We ran HSE06 on NaGeNSe (Pca21) and found that its computed bandgap energy is 2.35 eV.
We ran HSE06 on CsLuMo2O8 (P-3m1) and found that its computed bandgap energy is 5.58 eV.
When Ba2 Bi2 O5 (Pbam) is calculated with HSE06, the computed bandgap energy is 1.60 eV.
We ran LDA on cubic CdS (F-43m) and found that its computed bandgap energy is 0.89 eV. Experimentally, it has a band gap of 2.42 eV (sphalerite, 298 K).
When wurtzite BAs (P63mc) is calculated with B3LYP, the computed bandgap energy is 2.48 eV. Experimentally, BAs (zincblende, F-43m) has a band gap of 1.83 eV (single crystal, UV-Vis transmission).
We ran LDA on rocksalt LiCl ((001)-plane biaxial strain: +1.2%) and found that its computed bandgap energy is 6.11 eV. Experiment gives unstrained LiCl (Fm-3m) a band gap of 9.4 eV.
When TaMoN (P4/nmm) is calculated with r2SCAN+rVV10, the computed bandgap energy is 0.00 eV.
When the wurtzite BeTe (11-20) surface (8.0 Å slab) is calculated with HSE06, the computed bandgap energy is 3.22 eV. In experiments on bulk BeTe (F-43m), the band gap is 2.8 eV.
When K2 S3 Zr1 (C2/c) is calculated with HSE06, the computed bandgap energy is 2.59 eV.
When Ag1 C1 N1 O1 (R3m) (in the NaNCO lattice) is calculated with PBE0@PBE, the computed bandgap energy is 4.12 eV.
We ran an optimally tuned hybrid with spin-orbit coupling on F6 Ge1 K2 Sn1 (Pm) and found that its computed bandgap energy is 6.83 eV.
When paraelectric BaAl2O4 is calculated with DD-RSH-CAM with spin-orbit coupling, the computed bandgap energy is 7.81 eV. Experimentally, BaAl2O4 (P63) has an optical gap of 6.5 eV (roughly, at 10 K, by ultraviolet excitation spectroscopy, on a powder).
When WMoSe4 (P-6m2) (+4.5% biaxial strain in the (0001) plane) is calculated with HSE06, the computed bandgap energy is 0.80 eV. As measured, Mo0.5W0.5Se2 (monolayer, P63/mmc) has an optical gap of 1.57 eV (monolayer, 300 K, photoluminescence).
When Au1 K1 Te1 (Cmcm) is calculated with HSE06, the computed bandgap energy is 1.54 eV.
We ran PBEsol on cubic BaF2 (Fm-3m) (uniaxial [110] strain of -1.5%) and found that its computed bandgap energy is 6.76 eV. When unstrained BaF2 (cubic fluorite, Fm-3m) is measured, the band gap is 11.0 eV.
We ran DD-r2SCANH with spin-orbit coupling on Ca1 Se2 Sn1 (R-3m) and found that its computed bandgap energy is 1.64 eV.